Computed values

## Mg5BiSb2 (Immm)
r2SCAN+rVV10 results
quadrupole coupling size (Sb): 152 MHz
highest NQR line (Sb): 44.3 MHz

## ScVTe2O8 (P21/c)
r2SCAN+rVV10 results
exfoliation energy: 35.1 meV/Å²
exfoliation energy: 66 meV/atom
layer ionisation energy: 7.60 eV

## AmSiF7 (P21)
hybrid DFT (HSE06) results
calculated least direct gap: 3.71 eV

## RaB2SnO6 (R-3), neutral B self-interstitial, 40-atom host supercell
hybrid DFT (HSE06) results
remark: doubtful: the cell's symmetry or starting geometry may have kept it from a lower structure
calculated gap between filled and empty levels: 1.419 eV

## Hf2Co3Ru (R-3m)
DFT (r2SCAN) results
net magnetic moment: 0.69 μB per atom

## AlTe2 (C2/m)
r2SCAN+rVV10 results
remark: elastically unstable
elastic constant (C46): 2.3 GPa

## ordered Mg0.2Hg0.8Te (I-4m2), conduction electrons
r2SCAN+SOC results
remark: The undoped crystal's own electrons and holes change the coefficient by 10 μV/K or more up to 10¹⁸ per cm³ at 300 K, up to 10¹⁸ at 600 K and up to 10¹⁹ at 900 K, and the second set's often at heavier doping and lower temperature too. Those values hang on the gap, and on giving electrons and holes the same relaxation time. r2SCAN can close a real gap. HSE06 gives these bands a gap of 0.22 eV
Seebeck coefficient at 900 K (doping 1e+18 per cm³): -74 μV/K
Seebeck coefficient at 900 K (doping 1e+19 per cm³): -94 μV/K

## MoCr4Pt (F-43m)
DFT (r2SCAN) results
electrons per atom (filled shells, Mo 4d): 5.3
band centre from the Fermi level (filled shells, Mo 4d): -2.29 eV
electrons per atom (filled shells, Cr 3d): 5.1
band centre from the Fermi level (filled shells, Cr 3d): -2.25 eV
electrons per atom (filled shells, Pt 5d): 8.8
band centre from the Fermi level (filled shells, Pt 5d): -4.22 eV

## LuMoO4 (C2/c), at 300 K
r2SCAN+U results
lattice thermal conductivity (a): 6.5 W/(m K)
lattice thermal conductivity (b): 4.9 W/(m K)
lattice thermal conductivity (c): 6.4 W/(m K)

## TaRuRhGe (I-4m2)
DFT (r2SCAN) results
density of states within about 0.2 eV of the Fermi level: 0.250 states/eV per atom
mean Fermi velocity: 3.586 10⁵ m/s

## α-TiPt
vdW-DF2 results
lattice constant a: 4.761 Å
lattice constant b: 2.844 Å
lattice constant c: 4.987 Å
measured: a = 4.592, b = 2.761, c = 4.838 Å (powder, on the paper's own axes)

## BaAu2BAs (I4mm)
PET-OMat-S (machine-learned potential) results
bulk modulus: 54 GPa

## Sr6Cr2Ge3WO18 (P-3m1)
harmonic phonons (r2SCAN, with PBEsol+U's Born charges) results
lowest optical phonon at Γ (negative if imaginary) by r2SCAN: -16 cm⁻¹
highest phonon at Γ without the LO shift by r2SCAN: 866 cm⁻¹
lowest phonon among the waves that double the cell (negative if imaginary) by r2SCAN: 49 cm⁻¹
top of the phonon spectrum by r2SCAN: 866 cm⁻¹

## CsBiHgBr6 (P312)
r2SCAN shifted to the HSE06 gap+SOC results
refractive index at long wavelengths: 1.98
electronic permittivity: 3.91
refractive index at 589 nm: 2.08
birefringence at long wavelengths: 0.024
birefringence at 589 nm: 0.038
Abbe number: 11

## NaTmGeO4 (Pnma), 600 K
DFT (r2SCAN) results
median free path (heat carriers): 19 nm
median speed (heat carriers): 2.7 km/s
median lifetime (heat carriers): 6.5 ps

## Ba3Se2S (C2/c)
r2SCAN+rVV10 results
elastic constant (C11): 73.3 GPa
elastic constant (C12): 22.9 GPa
elastic constant (C13): 31.2 GPa
elastic constant (C22): 73.1 GPa
elastic constant (C23): 31.1 GPa
elastic constant (C33): 64.8 GPa